Calculated properties

the AuCu3-type Pt3Y(211) surface was studied in DFT (r2SCAN), where its surface energy equals 1.89 J/m². Zn2AsBr (I-42d) was studied in DFT (PBEsol) (remark: doubtful), where its static dielectric constant equals 13.6. Within DFT (r2SCAN), Co10FeMn4Ge5 (R-3m) is found to have a states at the Fermi level per eV per atom of its element (Mn 3d) of 0.30, a states at the Fermi level per eV per atom of its element (Fe 3d) of 0.073, a states at the Fermi level per eV per atom of its element (Co 3d) of 0.25, a states at the Fermi level per eV per atom of its element (Ge 4s) of 0.024 and a states at the Fermi level per eV per atom of its element (Ge 4p) of 0.17. CaI2 on PtTeSe was studied in r2SCAN+rVV10 with HSE06 band edges (remark: this method failed a lab check: barrier for holes), where its hole barrier from the lower sheet into the upper equals 1.47 eV. Ru2MoSi (P4/mmm) was studied in DFT (r2SCAN), where its density of states within about 0.2 eV of the Fermi level equals 0.530 states/eV per atom and its mean Fermi velocity equals 5.647 10⁵ m/s. SrLaCo (Cmcm) was studied in hybrid DFT (HSE06), where its lowest optical phonon at the zone centre (negative if imaginary) equals 30.08 cm⁻¹. Within DFT (r2SCAN), AuCu3S2 (P1) is found to have a mean Bader charge (Cu) of 0.48 e, a mean Bader charge (Au) of -0.01 e and a mean Bader charge (S) of -0.71 e. Within r2SCAN+rVV10, La4SnAs2Se (P2/m) is found to have an electrons per atom (filled shells, La 5d) of 2.0, an electrons per atom (filled shells, La 4f) of 0.1, a band centre from the Fermi level (filled shells, La 4f) of -1.61 eV, an electrons per atom (filled shells, Sn 5s) of 1.4, a band centre from the Fermi level (filled shells, Sn 5s) of -6.49 eV and an electrons per atom (filled shells, Sn 5p) of 3.0. A Pb dopant on a Bi site in BiB3F12 (P63/m) was studied in r2SCAN with HSE06 band edges, where its unpaired electrons (charge +1) equals 0.00, its unpaired electrons (charge 0) equals 1 and its unpaired electrons (charge -1) equals 0.00. Within DFT (r2SCAN), Gd2Zn6Ge3 (P-62m) is found to have a log moment slope with log volume of 0.04 and a hydrostatic bulk modulus of 87.3 GPa. Within r2SCAN + SOC, CaSrSe2 (P4/mmm) is found to have a valence split off energy of 0.40 eV, a valence spin splitting of 0.00 meV, a valence spin splitting coefficient α of 0.00 eV Å, a conduction spin splitting of 0.00 meV and a conduction spin splitting coefficient α of 0.00 eV Å. Sn5Ca (P6/mmm) was studied in DFT (r2SCAN), where its bulk modulus equals 48 GPa. Within r2SCAN+rVV10, EuCaBr4 (P2/m) is found to have a layer electron affinity of 2.71 eV, a layer net moment of 7 μB per formula unit, a layer thickness between outermost nuclei of 3.20 Å, a layer strain when freed of 0.0 %, a layer spacing in the crystal of 6.23 Å and a shortest contact between layers of 3.90 Å. Within DFT (r2SCAN), Sc5Se6 (C2/m) is found to have a least plasma energy over polarisations of 3.52 eV, a ratio of the second-greatest to the greatest of the three principal plasma energies of 0.85, a share of sunlight that a flat surface absorbs of 59 %, a transmittance of daylight through a film 10 nm thick of 82 %, a plasmonic quality −ε1/ε2 at 633 nm of 0.00 and a reflectance at 633 nm of 9 %. IrNi2Cr (P4/nmm) was studied in DFT (r2SCAN), where its density equals 12.57 g/cm³, its energy above competing phases equals 61 meV/atom, its cohesive energy equals 5.04 eV/atom and its states at Fermi level equals 0.94 per eV per atom. Within DFT (PBEsol), U2N2Te (I4/mmm) is found to have a lattice constant a of 3.829 Å, a lattice constant c of 12.37 Å, a density of 11.57 g/cm³, a mean distance to the nearest neighbour of 2.451 Å, a shortest distance from U to its first shell of neighbours of 2.230 Å and a longest distance from U to its first shell of neighbours of 2.230 Å. Experimentally, it has a = 3.967, c = 12.58 Å (diffraction) and a density of 10.64 g/cm³ ((Na0.25Bi0.75)2O2Cl type, X-ray density). Within DFT-LDA, cubic antiperovskite Ca3GeO (+1.5% uniaxial strain parallel to [001]) is found to have a lowest optical phonon at the zone centre (negative if imaginary) of 87.41 cm⁻¹. Within PET-OMATPES (a learned potential that was trained on r2SCAN), at its own relaxed structure and not DFT's, LaAl (Cmcm) is found to have a volume of 26.5 Å³ per atom. CdGeAs2(101) on AgAlSe2(101), fit 2 was studied in r2SCAN+rVV10, where its work of separation equals 0.78 J/m² and its shortest distance across equals 2.56 Å. Interstitial H in delafossite CuScO2 (R-3m) was studied in r2SCAN with HSE06 band edges, where its unpaired electrons (charge +1) equals 0.00, its unpaired electrons (charge 0) equals 1 and its unpaired electrons (charge -1) equals 0.00. Within r2SCAN+rVV10, In3ScSe6 (P3m1) is found to have a volume of 27.0 Å³ per atom. Pt2YSi2 (Fmmm) was studied in DFT (r2SCAN), where its electrons per atom (filled shells, Y 4d) equals 2.1, its band centre from the Fermi level (filled shells, Y 4d) equals -3.06 eV, its electrons per atom (filled shells, Pt 5d) equals 9.0, its band centre from the Fermi level (filled shells, Pt 5d) equals -4.49 eV, its electrons per atom (filled shells, Si 3p) equals 2.9 and its band centre from the Fermi level (filled shells, Si 3p) equals -4.50 eV. Within DFT (r2SCAN), TiHfN2 (P4/mmm) (evaluated at temperature T = 600 K) (remark: metallic, and in good metals electrons carry most of the heat; by r2SCAN, their part is 31 W/(m K) at 300 K; the lattice part leaves out scattering by electrons, so may be too high) is found to have a lattice thermal conductivity of 14 W/(m K), an isotopically pure lattice thermal conductivity of 14 W/(m K), a lattice thermal conductivity in 100 nm grains of 8.7 W/(m K), a lattice thermal diffusivity of 3.8 mm²/s, an isochoric heat capacity of 3.62 MJ/(m³ K) and a heat capacity weighted anharmonic linewidth percent of frequency of 3.9. An O-site vacancy in TaY3O7 (Cmcm) (16h site at (0.2, 0.38, 0.53)) was studied in r2SCAN with HSE06 band edges (remark: The perfect crystal gains by a distortion that a defect or a carrier set off in another calculation, so it is probably unstable at 0 K, and these numbers are for the undistorted form), where its emission width at 300 K (hole capture at charge 0) equals 0.67 eV. Within r2SCAN + SOC, electrons as charge carriers in trigonal YOF is found to have a Seebeck coefficient at 900 K (doping 1e+18 per cm³) of -757 μV/K, a Seebeck coefficient at 900 K (doping 1e+19 per cm³) of -559 μV/K, a Seebeck coefficient at 900 K (doping 1e+20 per cm³) of -360 μV/K and a Seebeck coefficient at 900 K (doping 1e+21 per cm³) of -163 μV/K. PaCu2Ra2Se5 (C2/m) was studied in hybrid DFT (HSE06), where its theoretical band gap equals 1.35 eV. Within r2SCAN + SOC, ThP4O12 (P-1) is found to have a valence spin splitting of 0.00 meV, a valence spin splitting coefficient α of 0.00 eV Å, a conduction spin splitting of 0.00 meV and a conduction spin splitting coefficient α of 0.00 eV Å. Within r2SCAN + SOC, IrNdSi3 (I4mm) (remark: The undoped crystal's own electrons and holes change the coefficient by 10 μV/K or more up to 10²¹ per cm³ at 300 K, up to 10²¹ at 600 K and up to 10²¹ at 900 K, and the second set's often at heavier doping and lower temperature too. Those values hang on the overlap, and on giving electrons and holes the same relaxation time. In the DFT code and without spin-orbit coupling, HSE06 gives these bands no gap) is found to have a undoped Seebeck coefficient (300 K) of 2 μV/K, a undoped Seebeck coefficient (600 K) of 4 μV/K and a undoped Seebeck coefficient (900 K) of 5 μV/K. Within r2SCAN + SOC, electrons in Ga2GeO5 (Cmcm) is found to have a highest power factor over relaxation time (600 K) of 6.1 ×10¹⁰ W/(m K² s) and a highest power factor over relaxation time (900 K) of 11 ×10¹⁰ W/(m K² s). Within r2SCAN+rVV10 with HSE06 band edges, Fm-3m LiCl(100) on Fm-3m NiO(100) is found to have a valence offset (film less substrate) of -1.96 eV and a conduction offset (film less substrate) of 1.30 eV. NiBa4 (Pm-3m) was studied in DFT (r2SCAN), where its bulk modulus equals 13 GPa. Within r2SCAN+rVV10, Bi2Ca5Sb2 (Cmce) is found to have an electrons per atom (filled shells, Sb 5p) of 4.5 and a band centre from the Fermi level (filled shells, Sb 5p) of -2.72 eV.